Simulation summary

SrBaHf₂O₆ (P4/mmm, No. 123)
functional: PBEsol
theoretical bandgap energy: 3.57 eV

AgIn₂ (I4₁/amd, No. 141)
functional: r²SCAN
theoretical bandgap energy: 0.00 eV
measured: AgIn2 (C16, I4/mcm): band gap 0 eV (a metal, no gap)

RaCu₂O₂ (I4₁/amd, No. 141)
functional: HSE06
theoretical bandgap energy: 2.60 eV

argutite (germanium dioxide)
functional: HSE06
theoretical bandgap energy: 3.82 eV
measured: band gap 4.6 eV (rutile)

silver gallium telluride (Pmn2₁, No. 31)
functional: HSE06
theoretical bandgap energy: 0.00 eV
measured: AgGaTe2 (I-42d): band gap 1.32 eV

Ba₂SrTeO₆ (R3̄, No. 148)
functional: HSE06
theoretical bandgap energy: 5.28 eV

Ba6AsN2Br3 (C2/m)
functional: HSE06
theoretical bandgap energy: 2.02 eV

Dy₄GaSbS₉ (Aea2, No. 41), r2SCAN-optimized structure
functional: B3LYP
remark: 4f levels left out
theoretical bandgap energy: 3.54 eV
measured: band gap 2.58 eV (orthorhombic)

zirconium monogermanide (Fm3̄m, No. 225)
functional: HSE06
theoretical bandgap energy: 0.00 eV
measured: ZrGe (Pnma): band gap 0 eV (metallic, no gap)

C₁₆H₂₀CuMo₆N₆O₂₂ (P1̄, No. 2)
functional: HSE06
theoretical bandgap energy: 3.82 eV

Ba2FeCmO6 (Fm-3m)
functional: HSE06
theoretical bandgap energy: 0.00 eV

CuPdSe₃ (P2₁/m, No. 11)
functional: HSE06
theoretical bandgap energy: 0.00 eV

Rb₄LiCe₃Te₈ (R3̄m, No. 166)
functional: r2SCAN+rVV10
theoretical bandgap energy: 0.00 eV

Pb₂Fe₂OS₂F₂ (I4/mmm, No. 139), -2% isotropic strain within the (001) plane
functional: PBEsol
theoretical bandgap energy: 0.00 eV

Au₃Cu₃P₂S₈ (P1, No. 1)
functional: HSE06
theoretical bandgap energy: 2.50 eV

TaSi (P213)
functional: LAK
theoretical bandgap energy: 0.00 eV

Zr₂NbPd (P4/mmm, No. 123)
functional: HSE06
theoretical bandgap energy: 0.00 eV

B₃P₂Sb (P3m1, No. 156), +0.5% isotropic strain within the (0001) plane
functional: PBE0
theoretical bandgap energy: 1.66 eV

Nb₂Te₆I (P2₁/c, No. 14)
functional: r2SCAN+rVV10
theoretical bandgap energy: 0.66 eV

Rb2NaAlO3 (C2/m)
functional: r2SCAN+rVV10
theoretical bandgap energy: 3.36 eV

CrTiSbO₆ (P4₂nm, No. 102)
functional: r2SCAN+U
theoretical bandgap energy: 2.13 eV

spinel manganese gallate
functional: GW (G0W0 from r2SCAN)
theoretical bandgap energy: 3.47 eV

chalcopyrite copper gallium sulfide (I4̄2d, No. 122), +1.5% uniaxial strain parallel to [100]
functional: GW (G0W0 from r2SCAN)
theoretical bandgap energy: 1.64 eV
measured: unstrained CuGaS2 (chalcopyrite, I-42d): band gap 2.43 eV (300 K)

UPo₃ (P2₁/m, No. 11)
functional: HSE06
theoretical bandgap energy: 0.41 eV